Computed values

Within DFT-r2SCAN, the (011) facet of Bi2O2(SeO4) (Ccce) (O termination above Bi, from the bulk band edges) is found to have a surface ionization energy of 6.74 eV.
Within DFT-r2SCAN, BeIn2SnAs2P2 (C2) (under 2 GPa) is found to have a lowest optical phonon at the zone centre (negative if imaginary) of 72.41 cm⁻¹.
Within DFT-r2SCAN, ordered ScIn1.5Al0.5 (Cmmm) is found to have an energy of formation of -0.44 eV/atom.
Gd2MnCrO6 (P21/c) was studied in r²SCAN+U, where its magnetisation equals 0.72 T.
double perovskite Lu2NiMnO6 was studied in r²SCAN+U, where its calculated least direct gap equals 2.34 eV. Experimentally, it has a band gap of 1.56 eV (UV-visible absorption).
Mobile holes (h⁺) in clinocervantite (SbO2) was studied in HSE06 + spin-orbit coupling, where its Seebeck coefficient at 900 K (doping 1e+18 per cm³) equals 761 μV/K, its Seebeck coefficient at 900 K (doping 1e+19 per cm³) equals 563 μV/K, its Seebeck coefficient at 900 K (doping 1e+20 per cm³) equals 365 μV/K and its Seebeck coefficient at 900 K (doping 1e+21 per cm³) equals 175 μV/K.
Within r²SCAN+rVV10 with HSE06 band edges, P63/mmc CaIn2P2(10-12) on P21/m Y2S3(10-1) is found to have a valence offset (film less substrate) of 1.58 eV and a conduction offset (film less substrate) of 0.38 eV.
Within DFT-r2SCAN, Y2MnS4 (Cmc21) is found to have a calculated band gap of 1.30 eV.
VFe4Au (F-43m) was studied in DFT-r2SCAN, where its absorption of a small sphere in water (400 to 700 nm) equals 13 μm²/μm³ and its absorption of a small sphere in water (700 to 1350 nm) equals 4.0 μm²/μm³.
Within r²SCAN+D3(BJ)-ATM, Ga3BP4 (R3m) (+1% uniaxial strain along [0001]) (remark: doubtful) is found to have a mean electronic relative permittivity of 9.609 and a long-wavelength refractive index (mean over directions) of 3.100.
Within r²SCAN+rVV10, titanium bismuth oxide glass (Ti0.62Bi0.38O1.81) (remark: a learned potential made the glass) is found to have a mean Born charge (Bi) of 4.56 e, a mean Born charge (O) of -2.70 e and a mean Born charge (Ti) of 5.08 e.
Within DFT-r2SCAN, Ba2C6F3 (P-3m1) is found to have a least plasma energy over polarisations of 0.40 eV, a ratio of the second-greatest to the greatest of the three principal plasma energies of 1, a share of sunlight that a flat surface absorbs of 50 %, a transmittance of daylight through a film 10 nm thick of 95 %, a plasmonic quality −ε1/ε2 at 633 nm of 0.00 and a reflectance at 633 nm of 62 %.
BaMgZn2Al (I4mm) was studied in DFT-r2SCAN, where its states at the Fermi level per eV per atom of its element (Ba 5d) equals 1.22, its states at the Fermi level per eV per atom of its element (Zn 3d) equals 0.007 and its states at the Fermi level per eV per atom of its element (Al 3p) equals 0.59.
Ba3YIrO6 (R-3c) (temp. 600 K) was studied in DFT-r2SCAN, where its frequency below which heat is carried (50%) equals 61 cm-1 and its frequency below which heat is carried (90%) equals 159 cm-1.
Ba2Zn4Sn3Bi (P-4m2) was studied in DFT-r2SCAN, where its reflectance (450 nm) equals 58 %, its reflectance (550 nm) equals 58 %, its reflectance (633 nm) equals 54 % and its reflectance (650 nm) equals 53 %.
The (0001) surface of FeCo4 (R-3m) (4.0 Å film) was studied in BEEF-vdW, where its calculated band gap equals 0.00 eV.